First-principles data

MACE-MPA-0 (machine-learned potential) gives Sn2Si6C7Ge (space group P3m1, no. 156) an average volume per atom of 13.1 Å3/atom. HSE06 gives PdGeS3 (space group Pmma, no. 51) an average volume per atom of 27.8 Å3/atom. r2SCAN gives the lanthanum thorium nickel silicide LaTh2NiSi (space group Amm2, no. 38) an average volume per atom of 26.7 Å3/atom. r2SCAN gives intermetallic Na2Hg3SnBi4 (space group Cm, no. 8) an average volume per atom of 32.1 Å3/atom. r2SCAN+rVV10 predicts that the cesium palladium antimonide Cs2PdSb2 (space group Cmcm, no. 63) has an average volume per atom of 38.4 Å3/atom. PBEsol predicts that Heusler InNi2Mg has an average volume per atom of 14.2 Å3/atom. In experiments on YAl2Si2 (P-3m1), the volume is 20.06 Å³/atom (diffraction). r2SCAN gives the yttrium aluminum silicide YAl2Si2 (space group P-3m1, no. 164) an average volume per atom of 20.0 Å3/atom. In experiments on VO2 (P42/mnm), the volume is 9.77 Å³/atom (diffraction). PBEsol gives rutile VO2 an average volume per atom of 9.6 Å3/atom. r2SCAN predicts that B2 BeRh has an average volume per atom of 10.6 Å3/atom. r2SCAN gives intermetallic FePdCu (space group Imm2, no. 44) an average volume per atom of 13.0 Å3/atom. rigid-ion Morse (force field) predicts that the magnesium zinc oxide MgZnO2 (space group F-43m, no. 216) has an average volume per atom of 11.9 Å3/atom. r2SCAN gives TaBiNF5 (space group P2_1/m, no. 11) an average volume per atom of 13.7 Å3/atom. LDA gives chalcopyrite AlCuTe2 an average volume per atom of 26.1 Å3/atom. Experiment gives K4BeP2 (R-3m) a volume of 32.36 Å³/atom (diffraction). PET-OMAD-S (machine-learned potential) gives the potassium beryllium phosphide K4BeP2 (space group R-3m, no. 166) an average volume per atom of 31.3 Å3/atom. r2SCAN+rVV10 predicts that KPbBrF2 (space group I4mm) has an average volume per atom of 21.9 Å3/atom. Measurements on unstrained InN (P63mc) find a volume of 15.39 Å³/atom (diffraction). PBEsol gives the indium nitride InN (+1.2% uniaxial strain along [11-20]) an average volume per atom of 15.5 Å3/atom. PBEsol predicts that the aluminum indium nitride Al3InN4 (space group Pm-3m, no. 221) has an average volume per atom of 9.6 Å3/atom. r2SCAN predicts that the thallium bismuth selenide TlBiSe2 (space group I4/mcm, no. 140) has an average volume per atom of 30.7 Å3/atom. r2SCAN gives BaSi3 (space group I4/mmm) an average volume per atom of 22.3 Å3/atom. PET-OMAD-S (machine-learned potential) gives the indium aluminum nitride In2AlN3 (space group I-4m2, no. 119) an average volume per atom of 13.7 Å3/atom. r2SCAN+rVV10 gives Bi4Se3S3 (space group Pmn2_1, no. 31) an average volume per atom of 26.6 Å3/atom. PBE gives the mercury tin fluoride Hg2SnF6 (space group C2/m, no. 12) an average volume per atom of 20.6 Å3/atom. Experimentally, AuI (P42/ncm) has a volume of 32.48 Å³/atom (diffraction). r2SCAN gives AuI (space group Cmme) an average volume per atom of 34.9 Å3/atom. r2SCAN predicts that the cesium indium chloride Cs3InCl6 (space group F-43m, no. 216) has an average volume per atom of 36.7 Å3/atom.